DFT results

| crystal | space group | system | observed | method | result |
|---|---|---|---|---|---|
| delafossite copper aluminum oxide | R3̄m | P = 4 GPa | CuAlO2 (R-3m) at ambient pressure: electronic permittivity 3.6 (single crystal, along c, refractive index from interference fringes); CuAlO2 (delafossite, R-3m) at ambient pressure: thermal conductivity 3.5 W/(m K) (298 K, bulk material), thermal conductivity 3.5 W/(m K) (298 K) | GGA-PBEsol | lowest Γ-point phonon frequency excluding acoustic modes (imaginary reported as negative) 152.1 cm-1; mean clamped-ion dielectric constant 5.709; average κ_L at room temperature 69.67 W m⁻¹ K⁻¹; κ_lat ⊥ c at room temperature 65.61 W m⁻¹ K⁻¹; c-axis lattice thermal conductivity at room temperature 77.80 W m⁻¹ K⁻¹; directionally averaged lattice thermal conductivity at room temperature without isotope scattering 70.73 W m⁻¹ K⁻¹ |
| hexagonal tungsten carbide | P6̄m2 | +0.75% isotropic strain within the (101̄0) plane | - | CHGNet 0.3.0 (machine-learned potential) | lowest Γ-point phonon frequency excluding acoustic modes (imaginary reported as negative) 357.4 cm-1 |
| wurtzite zinc sulfide | - | - | - | AM05 | lowest Γ-point phonon frequency excluding acoustic modes (imaginary reported as negative) 70.71 cm-1 |
| fluorite-type CoSi2 | Fm-3m | +1% uniaxial strain along [110] | - | r²SCAN | lowest Γ-point phonon frequency excluding acoustic modes (imaginary reported as negative) 329.7 cm-1; electron-phonon coupling constant λ 0.390; electronic mean free path at room temperature 10.92 nm |
| Mg₄TiSiO₈ | F4̄3m | - | - | GGA-PBEsol | lowest Γ-point phonon frequency excluding acoustic modes (imaginary reported as negative) 185.4 cm-1; mean clamped-ion dielectric constant 3.443; static refractive index n(0) averaged over directions 1.856; optical anisotropy Δn (n_e − n_o) 0.000 |
| willemite-II silicon nitride | - | P = 16 GPa | - | WC | lowest Γ-point phonon frequency excluding acoustic modes (imaginary reported as negative) 265.0 cm-1 |
| Mg₃S₂Se | I4̄m2 | - | - | GGA-PBEsol | lowest Γ-point phonon frequency excluding acoustic modes (imaginary reported as negative) 80.36 cm-1; average κ_L at room temperature 12.91 W m⁻¹ K⁻¹; κ_lat ⊥ c at room temperature 14.82 W m⁻¹ K⁻¹; directionally averaged lattice thermal conductivity at room temperature without isotope scattering 13.51 W m⁻¹ K⁻¹ |
| β-Sn | I41/amd | - | - | r²SCAN | lowest Γ-point phonon frequency excluding acoustic modes (imaginary reported as negative) 48.49 cm-1 |
| Hf2CP | P-3m1 | - | - | r²SCAN | lowest Γ-point phonon frequency excluding acoustic modes (imaginary reported as negative) 126.2 cm-1 |
| RuGe₂ | I4/mmm | - | - | GGA-PBEsol | lowest Γ-point phonon frequency excluding acoustic modes (imaginary reported as negative) 122.9 cm-1 |
| ordered In₀.₅Al₀.₅Sb | P3m1 | - | - | GGA-PBE | lowest Γ-point phonon frequency excluding acoustic modes (imaginary reported as negative) 37.70 cm-1 |
| ZrGa2Al | Fm-3m | - | - | GGA-PBEsol | lowest Γ-point phonon frequency excluding acoustic modes (imaginary reported as negative) 114.5 cm-1 |
| vacancy-ordered double perovskite Rb2PtCl6 | Fm-3m | - | - | GGA-PBEsol | lowest Γ-point phonon frequency excluding acoustic modes (imaginary reported as negative) 45.27 cm-1 |
| 3C-silicon carbide | - | +2% strain applied along the [110] axis | - | GGA-PBEsol | lowest Γ-point phonon frequency excluding acoustic modes (imaginary reported as negative) 764.9 cm-1 |
| BeZn₂S₂Se | P3m1 | - | - | GGA-PBEsol | lowest Γ-point phonon frequency excluding acoustic modes (imaginary reported as negative) 57.79 cm-1; mean clamped-ion dielectric constant 6.213; static refractive index n(0) averaged over directions 2.493 |
| L12 LuPt₃ | Pm3̄m | - | - | r²SCAN | lowest Γ-point phonon frequency excluding acoustic modes (imaginary reported as negative) 117.2 cm-1; electron-phonon coupling constant λ 0.316; electronic mean free path at room temperature 10.38 nm |
| BaMg₂Sb₂ | P3̄m1 | -0.8% isotropic strain within the (0001) plane | - | GGA-PBEsol | lowest Γ-point phonon frequency excluding acoustic modes (imaginary reported as negative) 70.49 cm-1; average κ_L at room temperature 6.395 W m⁻¹ K⁻¹; κ_lat ⊥ c at room temperature 6.464 W m⁻¹ K⁻¹; c-axis lattice thermal conductivity at room temperature 6.256 W m⁻¹ K⁻¹; directionally averaged lattice thermal conductivity at room temperature without isotope scattering 6.519 W m⁻¹ K⁻¹ |
| gamma-titanium aluminide | P4/mmm | +3% equibiaxial strain in (001), other strain components zero | - | EAM (force field) | lowest Γ-point phonon frequency excluding acoustic modes (imaginary reported as negative) 229.5 cm-1 |
| PtCu3 | Pm-3m | +2.4% uniaxial strain along [001], other dimensions held | - | r²SCAN | lowest Γ-point phonon frequency excluding acoustic modes (imaginary reported as negative) 129.2 cm-1 |
| CuTaW₂ | P4mm | - | - | GGA-PBEsol | lowest Γ-point phonon frequency excluding acoustic modes (imaginary reported as negative) 115.9 cm-1; ρ_ab (phonon-limited, 300 K) 15.14 micro-ohm cm; phonon-limited resistivity along the c axis at room temperature 15.97 micro-ohm cm; electron-phonon coupling constant λ 0.208; electronic mean free path at room temperature 12.78 nm |
| TiSiC₂ | P4̄m2 | at the lattice parameters of GeSiC₂ | - | GGA-PBEsol | lowest Γ-point phonon frequency excluding acoustic modes (imaginary reported as negative) 255.5 cm-1 |
| half-Heusler HfPtGe | - | - | - | MACE-MPA-0 (machine-learned potential) | lowest Γ-point phonon frequency excluding acoustic modes (imaginary reported as negative) 155.8 cm-1 |
| magnesium phosphide | P3̄m1 | - | - | GGA-PBEsol | lowest Γ-point phonon frequency excluding acoustic modes (imaginary reported as negative) 162.2 cm-1; mean clamped-ion dielectric constant 9.302; average κ_L at room temperature 3.026 W m⁻¹ K⁻¹; κ_lat ⊥ c at room temperature 2.855 W m⁻¹ K⁻¹; c-axis lattice thermal conductivity at room temperature 3.368 W m⁻¹ K⁻¹; directionally averaged lattice thermal conductivity at room temperature without isotope scattering 3.053 W m⁻¹ K⁻¹ |
| B2 PdCu | - | +2% strain applied along the [110] axis | - | r²SCAN | lowest Γ-point phonon frequency excluding acoustic modes (imaginary reported as negative) 205.1 cm-1 |